DFT results

Within DFT (r2SCAN), CaSc6Se8 in Fm-3m is found to have a shortest Sc–Se distance of 2.74 Å and a shortest Ca–Se distance of 2.84 Å. Within DFT (r2SCAN), CsNa3(NO3)4 in R32 is found to have a distance to the convex hull of 35 meV/atom, an atomisation energy per atom of 3.84 eV atom⁻¹ and a calculated density of 2.56 g cm⁻³. gallium arsenide (GaAs) (uniaxial strain ε = +3% along [001]) was studied in Tersoff (force field), where its mean atomic volume equals 23 Å^3/atom. Measurements on unstrained GaAs (F-43m) find a volume of 22.59 Å³/atom (diffraction). Within hybrid DFT (HSE06), CsRbAgSb in P21/m is found to have a calculated lowest direct band-gap energy E_dir of 1.704 eV. MnNi5(001) in Cmmm (3 Ni termination above MnNi2) was studied in DFT (r2SCAN), where its WF equals 4.7 eV. Within r2SCAN+rVV10, (PH4)Cl·3HF in P1 is found to have a calculated density of 1.67 g cm⁻³, a decomposition energy (negative if stable) of 18 meV/atom and an atomisation energy per atom of 2.97 eV atom⁻¹. Sc2Ti2C3 in C2/m was studied in DFT (r2SCAN), where its modulus of rigidity (G) equals 112 GPa, its Young's modulus equals 269 GPa, its lateral contraction ratio ν equals 0.20, its calculated density equals 4.05 g cm⁻³, its bulk modulus of elasticity equals 151 GPa and its universal anisotropy factor AU equals 0.04. Within DFT (r2SCAN), Zr2CrZn in P4/mmm is found to have a ρλ along the worst axis of 28.4 ×10⁻¹⁶ Ω m² and a current spin polarization of -38 %. La2Ni3ZnAs4 in P-4m2 was studied in DFT (r2SCAN), where its ρλ along the worst axis equals 33.2 ×10⁻¹⁶ Ω m². Within r2SCAN+rVV10, Zr2CBi2 in R-3m is found to have an Im ε_inter at ħω = 3 eV of 11 and an Im ε_inter at ħω = 5 eV of 7.9. Within DFT (r2SCAN), crystalline IrV in contact with a-Al2O3, interfacial oxygen 7 nm⁻² (remark: a learned potential made the glass) is found to have a vacuum work function of the separated metal slab of 5.519 eV and a rigid work of separation of 2.372 J/m². Within DFT (r2SCAN), Hf3Pd2N in Cmmm is found to have a calculated Eg (with SOC) of 0.00 eV.